## TlAg2Ca (Pmma)
PET-MAD, harmonic, on a structure that the potential relaxed and DFT didn't results
ω_upper/ω_lower of the lowest phonon gap (MLIP, 1 if none): 1
zero-point vibrational energy (ZPVE) from a machine-learning interatomic potential: 18.0 meV atom⁻¹
vibrational entropy at 298 K from a machine-learning potential: 190.0 J/(mol K)

## CaSc2O4 (calcium scandium oxide) (Fd-3m)
a learned potential, harmonic, on a structure that the potential relaxed and DFT didn't results
ω_upper/ω_lower of the lowest phonon gap (MLIP, 1 if none): 1.04
zero-point vibrational energy (ZPVE) from a machine-learning interatomic potential: 68.0 meV atom⁻¹
vibrational entropy at 298 K from a machine-learning potential: 116.2 J/(mol K)

## Ru3Nb6Ce (C2/m)
PET-OMat, harmonic (on a structure that the potential relaxed and DFT didn't) results
ω_upper/ω_lower of the lowest phonon gap (MLIP, 1 if none): 1
zero-point vibrational energy (ZPVE) from a machine-learning interatomic potential: 28.9 meV atom⁻¹
vibrational entropy at 298 K from a machine-learning potential: 344 J/(mol K)
lattice specific heat C_v at 298 K (harmonic phonons, ML potential): 237 J/(mol K)

## PtThO (P4/nmm)
PET-MAD, harmonic (on a structure that the potential relaxed and DFT didn't) results
ω_upper/ω_lower of the lowest phonon gap (MLIP, 1 if none): 1.66
zero-point vibrational energy (ZPVE) from a machine-learning interatomic potential: 33.0 meV atom⁻¹
vibrational entropy at 298 K from a machine-learning potential: 120.9 J/(mol K)
lattice specific heat C_v at 298 K (harmonic phonons, ML potential): 68.1 J/(mol K)

## In2PdLa (Cmcm), element: La
PET-MAD, harmonic (on a structure that the potential relaxed and DFT didn't) results
ω_upper/ω_lower of the lowest phonon gap (MLIP, 1 if none): 1
zero-point vibrational energy (ZPVE) from a machine-learning interatomic potential: 18.1 meV atom⁻¹
vibrational entropy at 298 K from a machine-learning potential: 182.4 J/(mol K)
lattice specific heat C_v at 298 K (harmonic phonons, ML potential): 97.6 J/(mol K)
MLIP-predicted mean lanthanum phonon frequency: 92 1/cm
rms displacement of La along one axis at 298 K from a machine-learned potential: 0.102 Å

## CuBiNa2Br6 (R3)
PET-MAD, harmonic (on a structure that the potential relaxed and DFT didn't) results
ω_upper/ω_lower of the lowest phonon gap (MLIP, 1 if none): 1.22
zero-point vibrational energy (ZPVE) from a machine-learning interatomic potential: 18.8 meV atom⁻¹
vibrational entropy at 298 K from a machine-learning potential: 476 J/(mol K)
lattice specific heat C_v at 298 K (harmonic phonons, ML potential): 243 J/(mol K)

## CoNa2H5 (P4/mmm)
PET-OMat, harmonic (on a structure that the potential relaxed and DFT didn't) results
ω_upper/ω_lower of the lowest phonon gap (MLIP, 1 if none): 1.04
zero-point vibrational energy (ZPVE) from a machine-learning interatomic potential: 127.7 meV atom⁻¹
vibrational entropy at 298 K from a machine-learning potential: 128.0 J/(mol K)
lattice specific heat C_v at 298 K (harmonic phonons, ML potential): 111.2 J/(mol K)

## AcAsS (P21/m)
PET-MAD, harmonic (on a structure that the potential relaxed and DFT didn't) results
ω_upper/ω_lower of the lowest phonon gap (MLIP, 1 if none): 1
zero-point vibrational energy (ZPVE) from a machine-learning interatomic potential: 27.0 meV atom⁻¹
vibrational entropy at 298 K from a machine-learning potential: 112.2 J/(mol K)
lattice specific heat C_v at 298 K (harmonic phonons, ML potential): 71.4 J/(mol K)

## GaBAs2 (I-42d)
PET-OMAD, harmonic (on a structure that the potential relaxed and DFT didn't) results
ω_upper/ω_lower of the lowest phonon gap (MLIP, 1 if none): 1.95
zero-point vibrational energy (ZPVE) from a machine-learning interatomic potential: 53.3 meV atom⁻¹
vibrational entropy at 298 K from a machine-learning potential: 98.8 J/(mol K)
lattice specific heat C_v at 298 K (harmonic phonons, ML potential): 82.8 J/(mol K)

## LiBF4 (lithium fluoroborate) (I41/amd)
a learned potential, harmonic, on a structure that the potential relaxed and DFT didn't results
ω_upper/ω_lower of the lowest phonon gap (MLIP, 1 if none): 1.19
zero-point vibrational energy (ZPVE) from a machine-learning interatomic potential: 80.3 meV atom⁻¹
vibrational entropy at 298 K from a machine-learning potential: 127.8 J/(mol K)

## Rh6LiP4 (P-6m2)
a learned potential, harmonic, on a structure that the potential relaxed and DFT didn't results
ω_upper/ω_lower of the lowest phonon gap (MLIP, 1 if none): 1
zero-point vibrational energy (ZPVE) from a machine-learning interatomic potential: 42.5 meV atom⁻¹
vibrational entropy at 298 K from a machine-learning potential: 294 J/(mol K)

## CuAs2Cl (R3m)
a learned potential, harmonic, on a structure that the potential relaxed and DFT didn't results
ω_upper/ω_lower of the lowest phonon gap (MLIP, 1 if none): 1.08
zero-point vibrational energy (ZPVE) from a machine-learning interatomic potential: 30.4 meV atom⁻¹
vibrational entropy at 298 K from a machine-learning potential: 143.2 J/(mol K)

## AgPd2H2 (I4/mmm), element: H
PET-OMAD, harmonic (on a structure that the potential relaxed and DFT didn't) results
ω_upper/ω_lower of the lowest phonon gap (MLIP, 1 if none): 1.77
zero-point vibrational energy (ZPVE) from a machine-learning interatomic potential: 51.9 meV atom⁻¹
vibrational entropy at 298 K from a machine-learning potential: 134.5 J/(mol K)
lattice specific heat C_v at 298 K (harmonic phonons, ML potential): 103.5 J/(mol K)
MLIP-predicted mean hydrogen phonon frequency: 503 1/cm
rms displacement of H along one axis at 298 K from a machine-learned potential: 0.213 Å

## TaW2H8 (P4/mmm), element: H
PET-MAD, harmonic (on a structure that the potential relaxed and DFT didn't) results
ω_upper/ω_lower of the lowest phonon gap (MLIP, 1 if none): 3.95
zero-point vibrational energy (ZPVE) from a machine-learning interatomic potential: 175.7 meV atom⁻¹
vibrational entropy at 298 K from a machine-learning potential: 116 J/(mol K)
lattice specific heat C_v at 298 K (harmonic phonons, ML potential): 92 J/(mol K)
MLIP-predicted mean hydrogen phonon frequency: 1245 1/cm
rms displacement of H along one axis at 298 K from a machine-learned potential: 0.126 Å

## Mg2NF (R-3m)
PET-MAD, harmonic (on a structure that the potential relaxed and DFT didn't) results
ω_upper/ω_lower of the lowest phonon gap (MLIP, 1 if none): 1
zero-point vibrational energy (ZPVE) from a machine-learning interatomic potential: 63.1 meV atom⁻¹
vibrational entropy at 298 K from a machine-learning potential: 82.8 J/(mol K)
lattice specific heat C_v at 298 K (harmonic phonons, ML potential): 78.0 J/(mol K)

## InHg2Li2 (P4/mbm)
a learned potential, harmonic, on a structure that the potential relaxed and DFT didn't results
ω_upper/ω_lower of the lowest phonon gap (MLIP, 1 if none): 1.87
zero-point vibrational energy (ZPVE) from a machine-learning interatomic potential: 28.1 meV atom⁻¹
vibrational entropy at 298 K from a machine-learning potential: 211.5 J/(mol K)

## MnO (P42/mnm)
PET-OMat, harmonic (on a structure that the potential relaxed and DFT didn't) results
ω_upper/ω_lower of the lowest phonon gap (MLIP, 1 if none): 1.02
zero-point vibrational energy (ZPVE) from a machine-learning interatomic potential: 52.8 meV atom⁻¹
vibrational entropy at 298 K from a machine-learning potential: 47.2 J/(mol K)
lattice specific heat C_v at 298 K (harmonic phonons, ML potential): 41.8 J/(mol K)
experiment: MnO (Fm-3m): heat capacity = 45.4 J/(mol K) (298.15 K, evaluated compilation); MnO (cubic, Fm-3m): standard entropy = 60 J/(mol K) (298 K)

## Pt3Pd4Ni2V (P2/m)
a learned potential, harmonic, on a structure that the potential relaxed and DFT didn't results
ω_upper/ω_lower of the lowest phonon gap (MLIP, 1 if none): 1
zero-point vibrational energy (ZPVE) from a machine-learning interatomic potential: 29.2 meV atom⁻¹
vibrational entropy at 298 K from a machine-learning potential: 342 J/(mol K)

## OsMgGdH6 (F-43m), element: H
a learned potential, harmonic, on a structure that the potential relaxed and DFT didn't results
ω_upper/ω_lower of the lowest phonon gap (MLIP, 1 if none): 1.07
zero-point vibrational energy (ZPVE) from a machine-learning interatomic potential: 138.4 meV atom⁻¹
vibrational entropy at 298 K from a machine-learning potential: 138.6 J/(mol K)
MLIP-predicted mean hydrogen phonon frequency: 1050 1/cm
rms displacement of H along one axis at 298 K from a machine-learned potential: 0.166 Å

## CuPdH (P213), element: H
a learned potential, harmonic, on a structure that the potential relaxed and DFT didn't results
ω_upper/ω_lower of the lowest phonon gap (MLIP, 1 if none): 2.11
zero-point vibrational energy (ZPVE) from a machine-learning interatomic potential: 58.2 meV atom⁻¹
vibrational entropy at 298 K from a machine-learning potential: 82.8 J/(mol K)
MLIP-predicted mean hydrogen phonon frequency: 660 1/cm

## Zr6RuPb2 (P-62m), element: Ru
a learned potential, harmonic, on a structure that the potential relaxed and DFT didn't results
ω_upper/ω_lower of the lowest phonon gap (MLIP, 1 if none): 1
zero-point vibrational energy (ZPVE) from a machine-learning interatomic potential: 24.0 meV atom⁻¹
vibrational entropy at 298 K from a machine-learning potential: 351.9 J/(mol K)
MLIP-predicted mean ruthenium phonon frequency: 123 1/cm
rms displacement of Ru along one axis at 298 K from a machine-learned potential: 0.094 Å

## HfBaCl6 (P63/m)
PET-MAD, harmonic, on a structure that the potential relaxed and DFT didn't results
ω_upper/ω_lower of the lowest phonon gap (MLIP, 1 if none): 1.44
zero-point vibrational energy (ZPVE) from a machine-learning interatomic potential: 27.1 meV atom⁻¹
vibrational entropy at 298 K from a machine-learning potential: 327.2 J/(mol K)

## GaRbO2 (Cmce)
PET-MAD, harmonic (on a structure that the potential relaxed and DFT didn't) results
ω_upper/ω_lower of the lowest phonon gap (MLIP, 1 if none): 1.24
zero-point vibrational energy (ZPVE) from a machine-learning interatomic potential: 53.7 meV atom⁻¹
vibrational entropy at 298 K from a machine-learning potential: 112.4 J/(mol K)
lattice specific heat C_v at 298 K (harmonic phonons, ML potential): 81.6 J/(mol K)

## Li5IrGe2 (P-4m2)
PET-MAD, harmonic, on a structure that the potential relaxed and DFT didn't results
ω_upper/ω_lower of the lowest phonon gap (MLIP, 1 if none): 1.05
zero-point vibrational energy (ZPVE) from a machine-learning interatomic potential: 47.7 meV atom⁻¹
vibrational entropy at 298 K from a machine-learning potential: 206.4 J/(mol K)

## Co2CrBr6 (Pnnm)
a learned potential, harmonic, on a structure that the potential relaxed and DFT didn't results
ω_upper/ω_lower of the lowest phonon gap (MLIP, 1 if none): 1.04
zero-point vibrational energy (ZPVE) from a machine-learning interatomic potential: 23.7 meV atom⁻¹
vibrational entropy at 298 K from a machine-learning potential: 368.1 J/(mol K)

## Cd2RaAs2 (I4/mmm)
PET-MAD, harmonic (on a structure that the potential relaxed and DFT didn't) results
ω_upper/ω_lower of the lowest phonon gap (MLIP, 1 if none): 1.15
zero-point vibrational energy (ZPVE) from a machine-learning interatomic potential: 17.3 meV atom⁻¹
vibrational entropy at 298 K from a machine-learning potential: 245.0 J/(mol K)
lattice specific heat C_v at 298 K (harmonic phonons, ML potential): 122.0 J/(mol K)

## Ti3O (P-31m)
PET-MAD, harmonic (on a structure that the potential relaxed and DFT didn't) results
ω_upper/ω_lower of the lowest phonon gap (MLIP, 1 if none): 1.12
zero-point vibrational energy (ZPVE) from a machine-learning interatomic potential: 52.6 meV atom⁻¹
vibrational entropy at 298 K from a machine-learning potential: 84.8 J/(mol K)
lattice specific heat C_v at 298 K (harmonic phonons, ML potential): 84.4 J/(mol K)

## Pd3AuTl2Se (P4/nmm)
a learned potential, harmonic, on a structure that the potential relaxed and DFT didn't results
ω_upper/ω_lower of the lowest phonon gap (MLIP, 1 if none): 1
zero-point vibrational energy (ZPVE) from a machine-learning interatomic potential: 18.9 meV atom⁻¹
vibrational entropy at 298 K from a machine-learning potential: 322.7 J/(mol K)

## RbTi3O5N (C2/m)
a learned potential, harmonic, on a structure that the potential relaxed and DFT didn't results
ω_upper/ω_lower of the lowest phonon gap (MLIP, 1 if none): 1
zero-point vibrational energy (ZPVE) from a machine-learning interatomic potential: 70.2 meV atom⁻¹
vibrational entropy at 298 K from a machine-learning potential: 192 J/(mol K)

## HfZrH (Cmme), element: H
PET-MAD, harmonic (on a structure that the potential relaxed and DFT didn't) results
ω_upper/ω_lower of the lowest phonon gap (MLIP, 1 if none): 5.74
zero-point vibrational energy (ZPVE) from a machine-learning interatomic potential: 99.9 meV atom⁻¹
vibrational entropy at 298 K from a machine-learning potential: 80.7 J/(mol K)
lattice specific heat C_v at 298 K (harmonic phonons, ML potential): 49.8 J/(mol K)
MLIP-predicted mean hydrogen phonon frequency: 1366 1/cm
rms displacement of H along one axis at 298 K from a machine-learned potential: 0.124 Å

## MgCa3Ge3Si2O14 (P321)
a learned potential, harmonic, on a structure that the potential relaxed and DFT didn't results
ω_upper/ω_lower of the lowest phonon gap (MLIP, 1 if none): 1.09
zero-point vibrational energy (ZPVE) from a machine-learning interatomic potential: 81.0 meV atom⁻¹
vibrational entropy at 298 K from a machine-learning potential: 391 J/(mol K)

## Li2BaCl4 (I-42m)
PET-MAD, harmonic (on a structure that the potential relaxed and DFT didn't) results
ω_upper/ω_lower of the lowest phonon gap (MLIP, 1 if none): 1
zero-point vibrational energy (ZPVE) from a machine-learning interatomic potential: 30.1 meV atom⁻¹
vibrational entropy at 298 K from a machine-learning potential: 250.6 J/(mol K)
lattice specific heat C_v at 298 K (harmonic phonons, ML potential): 163.8 J/(mol K)